[measured] CuBr (zincblende, F-43m, Z = 4): unit cell volume = 184.3 Å³, or 23.04 Å³ per atom
[measured] NH4TcO4 (scheelite, I41/a, 40 atoms per cell, X-ray diffraction): unit cell volume = 446.2 Å³, or 11.16 Å³ per atom
[measured] Dy3Ni7B2 (P63/mmc, Z = 2, diffraction): unit cell volume = 320 Å³, or 13.33 Å³ per atom
[measured] Hg3S2Cl2 (cubic, I213, 28 atoms per cell): unit cell volume = 714.5 Å³, or 25.52 Å³ per atom
[measured] GeSe (Pnma, Z = 4, 295 K, powder XRD): unit cell volume = 182.9 Å³, or 22.87 Å³ per atom
[measured] FeClO (Pmmn, Z = 2, diffraction): unit cell volume = 98.38 Å³, or 16.40 Å³ per atom
[measured] ScSb (NaCl type, Fm-3m, 8 atoms per cell, X-ray diffraction): unit cell volume = 199 Å³, or 24.87 Å³ per atom
[measured] YbS (NaCl type, Fm-3m, 8 atoms per cell, 298 K): unit cell volume = 183.9 Å³, or 22.99 Å³ per atom
[measured] Pb3O4 (minium, P42/mbc, 28 atoms per cell): unit cell volume = 508 Å³, or 18.14 Å³ per atom
[measured] Zr5CuSn3 (P63/mcm, 18 atoms per cell, X-ray diffraction): unit cell volume = 375.9 Å³, or 20.88 Å³ per atom
[measured] CeCu2In (MnCu2Al type, Fm-3m, Z = 4): unit cell volume = 312.4 Å³, or 19.52 Å³ per atom
[measured] BiCuSeO (ZrCuSiAs-type tetragonal, P4/nmm, Z = 2, powder, XRD refinement): unit cell volume = 137.1 Å³, or 17.13 Å³ per atom
[measured] SnF4 (tetragonal, I4/mmm, Z = 2): unit cell volume = 130.1 Å³, or 13.01 Å³ per atom
[measured] Ti3Al (α2 (D0_19), P63/mmc, Z = 2): unit cell volume = 134.4 Å³, or 16.81 Å³ per atom
[measured] H4CN2O (P-421m, Z = 2, 60 K, diffraction): unit cell volume = 145.4 Å³, or 9.09 Å³ per atom
[measured] C5H4N (P21/c, 40 atoms per cell, 100 K, diffraction): unit cell volume = 426.6 Å³, or 10.67 Å³ per atom
[measured] K2PtBr6 (Fm-3m, Z = 4, diffraction): unit cell volume = 1109 Å³, or 30.80 Å³ per atom
[measured] Cs2KLuCl6 (elpasolite (cubic K2NaAlF6 type), Fm-3m, 40 atoms per cell, powder X-ray diffraction): unit cell volume = 1341 Å³, or 33.52 Å³ per atom
[measured] LiLa3SnS7 (hexagonal, P63, 24 atoms per cell, single crystal): unit cell volume = 549.8 Å³, or 22.91 Å³ per atom
[measured] Mo2P3Pb2BrO15 (Fdd2, Z = 16, diffraction): unit cell volume = 5293 Å³, or 14.38 Å³ per atom
[measured] FeAl2O4 (Fd-3m, Z = 8, polycrystal, X-ray diffraction): unit cell volume = 540.5 Å³, or 9.65 Å³ per atom
[measured] Li (Im-3m, 2 atoms per cell, 298 K): unit cell volume = 43.24 Å³, or 21.62 Å³ per atom
[measured] RbYbO2 (R-3m, hexagonal axes, 12 atoms per cell, diffraction): unit cell volume = 193.8 Å³, or 16.15 Å³ per atom
[measured] CuInSe2 (I-42d, Z = 4): unit cell volume = 384.9 Å³, or 24.06 Å³ per atom
[measured] AmFe2 (C15 Laves (MgCu2 type), Fd-3m, Z = 8): unit cell volume = 389 Å³, or 16.21 Å³ per atom
[measured] Y3Fe5O12 (garnet, Ia-3d, 160 atoms per cell): unit cell volume = 1907 Å³, or 11.92 Å³ per atom
[measured] Na2SiH12O9 (P21, Z = 2, diffraction): unit cell volume = 422.3 Å³, or 8.80 Å³ per atom
[measured] FeTeCl7 (P1, Z = 2, diffraction): unit cell volume = 528.3 Å³, or 29.35 Å³ per atom
[measured] LiPb (CsCl (B2) type, Pm-3m, 2 atoms per cell, powder, X-ray diffraction): unit cell volume = 43.95 Å³, or 21.97 Å³ per atom
[measured] YbB12 (Fm-3m, 52 atoms per cell, 293 K, diffraction): unit cell volume = 415.6 Å³, or 7.99 Å³ per atom
[measured] NiFe2O4 (inverse spinel, Fd-3m, Z = 8, 298 K): unit cell volume = 579.5 Å³, or 10.35 Å³ per atom
[measured] CuH5C2IN (C2/c, Z = 8, 293 K, diffraction): unit cell volume = 974.1 Å³, or 12.18 Å³ per atom